Simulation summary

orthorhombic PtLa [Cmcm] / rVV10 / mean atomic volume: 26 A^3/atom
Cd0.636Zn0.364Se [P63mc], randomly mixed alloy / r2SCAN+rVV10 / mean atomic volume: 26 A^3/atom
monoclinic C2I4O2Pt2 [C2/c], 1 GPa / r2SCAN+D3(BJ) / mean atomic volume: 27 A^3/atom
B20 AlPt [P213] / SCAN / mean atomic volume: 14 A^3/atom
orthorhombic GaCu32Li16Ge3Si12 [Fmmm] / DFT-r2SCAN / mean atomic volume: 12 A^3/atom
orthorhombic Ge2N2O [Cmc21] / PET-OMat-S (machine-learned potential) / mean atomic volume: 14 A^3/atom [experimental value: volume 13.68 Å³/atom (diffraction)]
rhombohedral MoMg3O6 [R3] / r2SCAN+rVV10 / mean atomic volume: 10 A^3/atom
trigonal ordered In0.625Ga0.375Se [P3m1], +2% [11-20] uniaxial strain / rev-vdW-DF2 / mean atomic volume: 28 A^3/atom
rhombohedral PaNa8O6 [R-3] / r2SCAN+rVV10 / mean atomic volume: 18 A^3/atom
AlGaSTe2 [Cc] / MACE-MPA-0 (machine-learned potential) / mean atomic volume: 30 A^3/atom
monoclinic C4H16Cl4FeN2 [P21/c] / rVV10 / mean atomic volume: 11 A^3/atom [experimental value: volume 11.92 Å³/atom (173 K, diffraction)]
Cs2TiTe3 [Cmcm] / r2SCAN+rVV10 / mean atomic volume: 42 A^3/atom
monoclinic Al2Cs2P2S [C2/m], (001) biaxial strain, ε = -2% / DFT-PBEsol / mean atomic volume: 26 A^3/atom
tetragonal CaBeO2 [I-42d], (001) biaxial strain, ε = +1.5% / vdW-DF3-opt1 / mean atomic volume: 10 A^3/atom
MnSb [Pmma] / DFT-r2SCAN / mean atomic volume: 22 A^3/atom [experimental value: MnSb (P63/mmc): volume 21.26 Å³/atom (diffraction)]
orthorhombic GaNiSbS4 [Pbca] / r2SCAN+rVV10 / mean atomic volume: 19 A^3/atom
orthorhombic MoTa2Nb3 [Amm2] / DFT (LDA) / mean atomic volume: 17 A^3/atom
monoclinic V3Te2Se4 [Cm], +1% [010] uniaxial strain / rev-vdW-DF2 / mean atomic volume: 21 A^3/atom
hexagonal Hf5Sb4 [P63/mcm] / MACE-MPA-0 (machine-learned potential) / mean atomic volume: 22 A^3/atom
Sr3MgGe2O8 [C2/c] / DFT-r2SCAN / mean atomic volume: 14 A^3/atom
triclinic NbV5P6O24 [P1] / r2SCAN+U / mean atomic volume: 12 A^3/atom
monoclinic B13N2 [C2/m] / DFT-r2SCAN / mean atomic volume: 7 A^3/atom [experimental value: B13N2 (R-3m): volume 7.00 Å³/atom (297 K, diffraction)]
cubic RhNaRb2F6 [Fm-3m] / DFT-HSE06 / mean atomic volume: 16 A^3/atom [experimental value: volume 15.31 Å³/atom (diffraction)]
tetragonal Ir5Sc4Y [P4/mmm] / DFT-r2SCAN / mean atomic volume: 17 A^3/atom
Ru4Cu3NiP4 [P-43m] / HSEsol / mean atomic volume: 13 A^3/atom
orthorhombic In5Ni [Pmma] / DFT-r2SCAN / mean atomic volume: 22 A^3/atom
hexagonal Ta2CaNaO4F [P-6c2] / DFT-r2SCAN / mean atomic volume: 12 A^3/atom
rhombohedral YSb3Te6 [R3m] / optB86b-vdW / mean atomic volume: 33 A^3/atom
tetragonal Zn2HgMgSe4 [I-42m] / DFT-PBEsol / mean atomic volume: 25 A^3/atom
monoclinic GaIn5Ag [C2/c] / DFT-r2SCAN / mean atomic volume: 24 A^3/atom
InSnTe [R-3m] / r2SCAN+rVV10 / mean atomic volume: 36 A^3/atom
monoclinic Al2GaInP2Sb2 [P2] / DFT (LDA) / mean atomic volume: 25 A^3/atom